Sr4SeO3 (Pm-3m)
functional: PBE
remark: doubtful: the cell and its end members may not have kept one structure
mixing energy relative to SrO and SrSe in the Fm-3m structure: 315.9 meV atom⁻¹

Ti5ON4 (I4/m)
functional: PBE
mass density: 5.35 g cm⁻³
atomisation energy per atom: 6.94 eV atom⁻¹
density of states at the Fermi level: 0.39 per eV per atom

CaLi2O2 (P-3m1)
functional: DD-r2SCANH
energy by which the lowest direct gap exceeds the band gap with the DD-r2SCANH functional: 0.24 eV

ThCuNSe (P4/nmm)
functional: r2SCAN+rVV10
cell volume per atom: 17.8 A^3/atom

Ru2GdCaO6 (Pmn2_1)
functional: r2SCAN
heat of formation: -2.23 eV atom⁻¹

LiPN2 (I-42d)
functional: r2SCAN
mass density: 2.95 g cm⁻³
atomisation energy per atom: 4.60 eV atom⁻¹

thallium gallium disulfide (I-4m2)
functional: HSE06
cell volume per atom: 23.5 A^3/atom

potassium ferrite (P2_12_12_1)
functional: r2SCAN+U
mass density: 3.30 g cm⁻³

Sn3Se2S (P21/m)
functional: r2SCAN
electron effective mass for density of states calculations: 0.24 m_0
effective electron mass m_n* in the direction of lowest mass: 0.15 m_0
largest principal value of the conduction-band effective mass tensor: 0.17 m_0
splitting between the lowest and next conduction bands at the conduction band minimum: 0.55 eV
valence-band DOS effective mass: 0.47 m_0
m_h* along the lightest direction: 0.08 m_0

W4Rb2O13 (P1)
functional: HSE06
calculated minimum direct band gap: 3.62 eV
calculated band gap including spin-orbit coupling: 3.15 eV

potassium sulfate (P6_3mc)
functional: HSE06
cell volume per atom: 17.6 A^3/atom
experiment: K2SO4 (Pnma): volume = 15.50 Å³/atom (diffraction)

K3Bi2As3O12 (C2/c)
functional: r2SCAN
magnetic moment per atom: 0.00 Bohr magnetons per atom

PbSnCl4 (P2/m)
functional: r2SCAN+rVV10
cell volume per atom: 30.1 A^3/atom

iron(II,III) oxide (I4_1/amd), double counting: following, kelvin: 600
functional: PBEsol+DMFT at 600 K
magnetic-ion share of the DMFT DOS at the gap edge where that share is smaller (0 if gapless or if a wide band sets the gap): 71 %

MoVTaP3 (P3m1)
functional: r2SCAN
D(E) averaged from about 0.2 eV below to about 0.2 eV above E_F: 0.397 states/eV per atom
Voigt–Reuss–Hill shear modulus: 133.9 GPa
Young's modulus E in the Hill approximation: 329.6 GPa
elastic stiffness constant C11: 313.9 GPa
elastic stiffness constant C12: 101.3 GPa
elastic stiffness constant C13: 156.4 GPa

Ir3Ge5Si2 (I4/mmm)
functional: r2SCAN
mass density: 10.32 g cm⁻³
formation energy ΔE_cp relative to the most competing phases: 111 meV atom⁻¹
atomisation energy per atom: 5.27 eV atom⁻¹
density of states at the Fermi level: 0.02 per eV per atom

Mo2MgS4 (P-1)
functional: r2SCAN
cell volume per atom: 17.4 A^3/atom

zinc-blende beryllium selenide
functional: PBE+D3
calculated band gap: 3.82 eV
experiment: band gap = 4.2 eV

IrLi2Si3 (P6_3/mmc)
functional: r2SCAN
room-temperature resistivity: 32.4 μΩ·cm

AgGaCl5 (C2)
functional: r2SCAN+rVV10
minimum plasma energy over polarizations: 0.10 eV
flat-surface solar absorptance: 74 %
quasi-static Q_LSPR (−ε_1/ε_2) at 633 nm: 0.00
reflectance R at λ = 633 nm: 26 %
reflectivity difference ΔR between polarisations at λ = 633 nm: 49 points

TiHfN2 (P4/nmm)
functional: PBEsol
D(E) averaged from about 0.2 eV below to about 0.2 eV above E_F: 0.381 states/eV per atom
Voigt–Reuss–Hill shear modulus: 175.7 GPa
Young's modulus E in the Hill approximation: 434.8 GPa
elastic stiffness constant C11: 512.2 GPa
elastic stiffness constant C12: 231.1 GPa
elastic stiffness constant C13: 105.8 GPa

Al2InAsSb2 (I-4m2)
functional: PBEsol
lowest Γ-point phonon frequency excluding acoustic modes (imaginary reported as negative): 44.81 1/cm
isotropic average of the lattice thermal conductivity tensor at 300 K: 10.42 W/mK
phonon thermal conductivity κ_ph in the plane normal to c at 300 K: 12.66 W/mK
average lattice thermal conductivity of the isotopically pure crystal at 300 K: 10.49 W/mK

AuFrO2 (Cmcm)
functional: r2SCANh
magnetic moment per atom: 0.00 Bohr magnetons per atom

CsF3 (Cmcm)
functional: r2SCAN
cell volume per atom: 19.4 A^3/atom